DFT results

r²SCAN+rVV10 predicts that EuPo (space group Fm-3m) has a formation energy from the elements of -1.68 eV per atom.
DFT-r2SCAN gives CsO6PuSb (space group Imma) a formation energy from the elements of -2.16 eV per atom.
r²SCAN+rVV10 gives SiTa2Te4 (space group P2_1/c) a formation energy from the elements of -0.45 eV per atom.
DFT-r2SCAN gives Rh5Ir4Cu (space group P4/mmm) a formation energy from the elements of 0.00 eV per atom.
DFT-r2SCAN gives WNiB (space group Pnma) a formation energy from the elements of -0.37 eV per atom.
r²SCAN+D3(BJ) gives C2H6Cl5TaS (space group Cmc2_1) a formation energy from the elements of -0.81 eV per atom.
DFT-PBEsol predicts that Si3Ti3V2 (space group P6_3/mcm) has a formation energy from the elements of -0.81 eV per atom.
DFT-r2SCAN gives Y6Ga2S (space group P21/c) a formation energy from the elements of -0.86 eV per atom.
r²SCAN+rVV10 predicts that C12H10CrO3S (space group P2_1) has a formation energy from the elements of -0.22 eV per atom.
r²SCAN+U predicts that MoNbO6Pa (space group P-31c) has a formation energy from the elements of -2.90 eV per atom.
DFT-r2SCAN predicts that Hf4N8NbSc3 (space group R-3m) has a formation energy from the elements of -1.97 eV per atom.
r²SCAN+U+rVV10 predicts that Br8Fe2Ru (space group C2/m) has a formation energy from the elements of -0.53 eV per atom.
DFT-r2SCAN predicts that InLa (space group P4/mmm) has a formation energy from the elements of -0.64 eV per atom.
DFT-r2SCAN gives In2Zr (space group I4_1/amd) a formation energy from the elements of -0.40 eV per atom. In experiments on it, the formation enthalpy is -114.6 kJ/mol (298 K, drop solution calorimetry in liquid aluminium).
DFT-r2SCAN predicts that Hf2N4Sc3 (space group C2/m) has a formation energy from the elements of -1.88 eV per atom.
HSE06+D3(BJ) gives S4Se2Zr3 (space group P3m1) (remark: doubtful: it includes the strain energy of another functional's geometry) a formation energy from the elements of -1.73 eV per atom.
DFT-r2SCAN predicts that Al2GaN6Sc3 (space group P3m1) has a formation energy from the elements of -1.51 eV per atom.
rev-vdW-DF2 gives AsGa7Sb6 (space group I-4m2) (remark: doubtful: it includes the strain energy of another functional's geometry) a formation energy from the elements of -0.13 eV per atom.
DFT-r2SCAN predicts that Ca3Ru2Zn9 (space group Immm) has a formation energy from the elements of -0.23 eV per atom.
MS-PBEl gives S5Ta2 (space group C2/m) a formation energy from the elements of -0.61 eV per atom.
r²SCAN+U gives UPuCl6 (space group R-3) a formation energy from the elements of -2.30 eV per atom.
DFT-r2SCAN gives InPd5 (space group P-62m) a formation energy from the elements of -0.34 eV per atom.
DFT (LDA) gives GaW3 (space group Pm-3n) a formation energy from the elements of 0.01 eV per atom.
DFT-r2SCAN gives Mg3NiO4 (space group Cmmm) a formation energy from the elements of -2.52 eV per atom.
DFT-r2SCAN predicts that Ta5NbC3 (space group P3m1) has a formation energy from the elements of -0.71 eV per atom.
RPA@r²SCAN predicts that GeSiY (space group I-4m2) (1/1 superlattice) has a formation energy from the elements of -0.51 eV per atom.
DFT-r2SCAN gives discandium carbide (space group Pnnm) a formation energy from the elements of -0.49 eV per atom.
AM05 predicts that CaCoIrSi2 (space group I-4m2) has a formation energy from the elements of -0.80 eV per atom.
DFT-r2SCAN gives rock salt zirconium monophosphide a formation energy from the elements of -1.51 eV per atom.
r²SCAN+rVV10 predicts that sodium germanate (space group Cmc2_1) has a formation energy from the elements of -2.02 eV per atom.
DFT-r2SCAN gives GeNiRu (space group Cm) a formation energy from the elements of -0.14 eV per atom.
r²SCAN+U gives NiO (space group Fm-3m) a formation energy from the elements of -1.23 eV per atom. Experimentally, NiO (Fm-3m) has a formation enthalpy of -239.7 kJ/mol (298.15 K).